Computed values

crystal	space group	system	method	remark	result	observed
BaPt2Ga	P63/mmc	-	r²SCAN	-	unscreened Drude plasma frequency ħω_p 4.63 eV; minimum principal-axis bare plasma energy ħω_p,min 1.95 eV; lowest plasmon frequency 10.52 eV; −Re(ε)/Im(ε) at a wavelength of 633 nm 0.46; solar absorptance of an opaque sample 41 %; luminous transmittance T_lum for a 10 nm thin film 45 %	-
V-Rh-Pt compound VRh4Pt4	No. 139	-	r²SCAN	-	shortest Rh–Rh bond length 2.60 Å; d_NN(V–Rh) 2.65 Å; d_NN(V–Pt) 2.66 Å	-
lithium beryllium arsenide LiBeAs	No. 129	-	HSE06	-	calculated direct gap E_g^dir 1.92 eV	-
Sr-Ca-Mg compound SrCa6Mg	No. 38	-	r²SCAN	-	volume magnetization μ_0M 0.015 T; spin polarization at the Fermi level -24 %	-
sodium arsenide Na3As	No. 194	-	r²SCAN+SOC	The undoped crystal's own electrons and holes change the coefficient by 10 μV/K or more up to 10¹⁸ per cm³ at 600 K and up to 10¹⁹ at 900 K, and the second set's often at heavier doping and lower temperature too. Those values, of which some even have their sign reversed, hang on the gap, and on giving electrons and holes the same relaxation time. r2SCAN usually makes a gap too narrow. HSE06 gives these bands a gap of 0.66 eV	σ_a/τ (undoped, 600 K) 0.016 ×10¹⁸ per Ω m s; σ_a/τ (undoped, 900 K) 0.21 ×10¹⁸ per Ω m s; σ_cc/τ at zero doping and T = 600 K 0.015 ×10¹⁸ per Ω m s; σ_cc/τ at zero doping and T = 900 K 0.21 ×10¹⁸ per Ω m s	-
KFeGaF6	C2/c	-	r²SCAN+U	-	conduction-band effective mass 0.60 m₀	-
LaCuTeS (110)	No. 14	-	r²SCAN+rVV10	-	γ_surf 0.75 J/m²	-
SrAg2GeS4	No. 23	-	r²SCAN+SOC	The undoped crystal's own electrons and holes change the coefficient by 10 μV/K or more up to 10¹⁸ per cm³ at 900 K, and the second set's often at heavier doping and lower temperature too. Those values hang on the gap, and on giving electrons and holes the same relaxation time. r2SCAN usually makes a gap too narrow. HSE06 gives these bands a gap of 1.41 eV	thermopower S (undoped, T = 600 K) -184 μV K⁻¹; thermopower S (undoped, T = 900 K) -113 μV K⁻¹	-
MgSc2WO4N2 (121)	No. 1	-	r²SCAN	-	γ_surf 1.37 J/m²	-
calcium bismuth bromide Ca2BiBr	No. 166	-	HISS+SOC	-	calculated minimum direct band gap 0.702 eV	-
Sr5As3F	No. 140	-	r²SCAN+rVV10 shifted to the HSE06 gap	-	static refractive index n(0) 2.76; optical dielectric constant 7.64; refractive index at a wavelength of 589 nm 3.33; birefringence in the long-wavelength limit 0.066; optical anisotropy Δn (589 nm) 0.059; energy at which direct absorption first reaches 1 per micrometre 1.66 eV	-
Cr4As3P	No. 25	-	r²SCAN	-	plasma energy 2.19 eV; √⟨v_F²⟩ 2.98 ×10⁵ m/s; resistivity–mean free path product (ρλ) 37.8 ×10⁻¹⁶ Ω m²; lowest free-carrier plasma energy 1.90 eV; ħω_p (max) 2.63 eV; ρ × λ (best axis) 26.7 ×10⁻¹⁶ Ω m²	-
Nb-V-Ga compound NbVGa2	No. 123	-	r²SCAN	-	plasma energy 4.38 eV; √⟨v_F²⟩ 5.12 ×10⁵ m/s; resistivity–mean free path product (ρλ) 14.0 ×10⁻¹⁶ Ω m²; lowest free-carrier plasma energy 3.53 eV; ħω_p (max) 5.71 eV; ρ × λ (best axis) 8.58 ×10⁻¹⁶ Ω m²	-
Ge2Y2S5	No. 164	-	BEEF-vdW	-	calculated VBM–CBM gap 1.21 eV	-
Tm-Ni-Sn compound Tm2Ni2Sn	No. 127	-	r²SCAN	-	shortest Ni–Ni bond length 2.48 Å; d_NN(Tm–Ni) 2.77 Å; d_NN(Ni–Sn) 2.88 Å	-
lead oxide PbO2	No. 87	-4.5% axial strain in the [110] direction	CHGNet 0.3.0 (machine-learned potential)	without LO-TO splitting	highest optical phonon frequency at Γ 551 cm-1	unstrained PbO2 (P42/mnm): highest zone-centre phonon = 653 cm⁻¹ (Raman)
C10H6Br4Cl2HgN2	P-4b2	-	r²SCAN+rVV10	-	nitrogen electric field gradient (V_zz) -6.45 ×10²¹ V/m²; magnitude of the N quadrupole coupling constant 3.19 MHz; highest ν_NQR(N) 2.57 MHz; bromine electric field gradient (V_zz) 78.2 ×10²¹ V/m²; bromine electric field gradient (EFG) asymmetry parameter 0.07	-
TaMoCN	No. 31	-	r²SCAN	-	average volume per atom 10.4 A^3/atom	-
hafnium zirconium tin carbide HfZrSnC	No. 187	-	r²SCAN	-	calculated VBM–CBM gap 0.00 eV	-
sodium lithium aluminum phosphide Na2LiAlP2	No. 64	mobile electrons	r²SCAN+SOC	-	thermopower at 900 K for a doping level of 1e+18 cm⁻³ -687 μV K⁻¹; thermopower at 900 K for a doping level of 1e+19 cm⁻³ -489 μV K⁻¹; thermopower at 900 K for a doping level of 1e+20 cm⁻³ -293 μV K⁻¹; thermopower at 900 K for a doping level of 1e+21 cm⁻³ -119 μV K⁻¹	-
lanthanum selenide LaSe2	No. 14	(100) surface plane	r²SCAN	-	γ_surf 0.50 J/m²	-
barium tungsten molybdenum oxide Ba2WMoO8	No. 82	-	r²SCAN	-	average volume per atom 16.8 A^3/atom	-
NiSO4	No. 11	-	r²SCAN+U+rVV10	-	m_h* (DOS) 5.0 m₀; valence band effective density of states N_v at 300 K 2.8e+20 per cm³; separation of the two highest valence bands in the VBM spin channel 0.40 eV	-
rutile PtO2	-	mobile electrons	HSE06+SOC	-	thermopower at 300 K for a doping level of 1e+18 cm⁻³ -366 μV K⁻¹; thermopower at 300 K for a doping level of 1e+19 cm⁻³ -178 μV K⁻¹; thermopower at 300 K for a doping level of 1e+20 cm⁻³ -50 μV K⁻¹; thermopower at 300 K for a doping level of 1e+21 cm⁻³ -76 μV K⁻¹	-
Cs2PbGeO4	No. 59	-	r²SCAN	-	average volume per atom 21.4 A^3/atom	-
Li2Sc2IrPdSn2	No. 115	-	r²SCAN	-	mean Bader basin volume V_Bader of Li 3.4 Å3; mean Bader basin volume V_Bader of Sc 11.6 Å3; mean Bader basin volume V_Bader of Ir 28.8 Å3; mean Bader basin volume V_Bader of Pd 25.5 Å3; mean Bader basin volume V_Bader of Sn 25.7 Å3	-
cubic SnO2	No. 205	vacancy on the Sn sublattice (V(Sn))	r²SCAN with HSE06 band edges	further charges may be stable	(0/-4) CTL above the VBM 2.13 eV; (0/-4) CTL below the CBM 0.43 eV	-
SnSiTe2	No. 8	-	r²SCAN+rVV10	-	net magnetization 0.00 μ_B/atom	-
NiSi2 on Si(110), with segregated Ga	-	-	r²SCAN	-	interface energy per unit area 0.78 J/m²	-
Pd-In compound PdIn2	No. 70	-	r²SCAN	-	Re ε_r at 633 nm wavelength -11; imaginary permittivity ε″ at 633 nm 19	-
thallium indium sulfide TlIn3S5	No. 11	-	r²SCAN	-	B_0 41 GPa	-
Rb2Li2SiO4	No. 2	vacancy on the O sublattice (V(O)), 2i site at (0.23, 0.21, 0.9)	HSE06	further charges may be stable	(+2/+1) CTL above the VBM 2.53 eV; (+2/+1) CTL below the CBM 3.20 eV; (+1/0) CTL above the VBM 2.95 eV; (+1/0) CTL below the CBM 2.78 eV	-